Computed values

1. Tl2AgGaF6 (space group Fm-3m): an optimally tuned hybrid (PBE-based, with a spin-orbit correction) calculated difference between the minimum direct gap and the fundamental gap with the optimally tuned hybrid functional 0.00 eV
2. Mo2CAl (space group P-6m2): DFT (PBEsol) bulk elastic modulus 225 GPa
3. YInSc2N4 (space group R-3m): DFT (PBEsol) (remark: without LO-TO splitting) maximum zone-center phonon frequency (no LO-TO splitting) 609 1/cm
4. TlAcSnCl6 (space group P3): r2SCAN+rVV10 lowest zone-centre optical mode frequency 21 1/cm, highest phonon frequency at Γ with the non-analytical term correction 244 1/cm, mean wavenumber of the polar vibrational modes 54 1/cm
5. Rh2YH6 (space group C2/m): DFT (r2SCAN) formation energy -0.38 eV per atom
6. Tl2Te2Br (space group Amm2): r2SCAN+rVV10 density ρ 6.93 g/cm³, energy relative to competing phases 59 meV per atom, cohesive energy of the solid 2.67 eV per atom, electronic DOS g(E_F) 0.19 per eV per atom
7. PbSnSr6O2 (space group Fm-3m): DFT (PBE) bulk elastic modulus 43 GPa
8. Co2Sr7O10 (space group Immm): DFT (r2SCAN) density ρ 5.14 g/cm³, energy relative to competing phases 38 meV per atom, cohesive energy of the solid 5.19 eV per atom
9. GaAs, -3% biaxial strain in the (001) plane, other dimensions held: GW (G0W0 from PBE) calculated VBM–CBM gap 1.52 eV [experimental value: unstrained GaAs (cubic, F-43m): band gap = 1.42 eV (direct)]
10. Be7SiN6 (space group Pc): DFT (r2SCAN) ε_s 13.0
11. O3-RhNaO2 (space group R-3m), -1.5% biaxial strain in the (0001) plane: MS2 calculated E_g^dir 2.156 eV [experimental value: unstrained RhNaO2 (R-3m): band gap = 1.8 eV (298 K, UV-vis diffuse reflectance)]
12. Co9S8 (space group Fm-3m): DFT (r2SCAN) density ρ 5.70 g/cm³, energy relative to competing phases 16 meV per atom, cohesive energy of the solid 4.32 eV per atom, electronic DOS g(E_F) 0.30 per eV per atom [experimental value: density = 5.34 g/cm³ (pentlandite, X-ray cell), cohesive energy = 4.23 eV per atom]
13. zinc-blende MgTe: DFT (PBEsol) atomic volume 33.4 Å^3/atom [experimental value: MgTe (P63mc): volume = 33.00 Å³/atom (diffraction)]
14. CdGe2S4 (space group I-4): r2SCAN+rVV10 net magnetization 0.00 Bohr magnetons per atom
15. c-BP, +3% biaxial strain in the (001) plane, other dimensions held: DFT (PBE) mean electronic dielectric constant ε_∞ 9.239, directionally averaged long-wavelength refractive index 3.040, optical birefringence (extraordinary minus ordinary) -0.076 [experimental value: unstrained BP (F-43m): electronic permittivity = 7.8 (300 K), refractive index = 3.25 (at 589 nm)]
16. sodium-doped SnSe with a dopant concentration of 10^19.77 cm⁻³, grown at 520 °C with anion share 1 and a hydrogen partial pressure of 10^0 bar: VASP (PBEsol with hybrid band edges) log₁₀ of the hole density in cm⁻³ 19.78, log10 of the compensating charge concentration in cm⁻³ 15.75, thermodynamic supersaturation -0.124 eV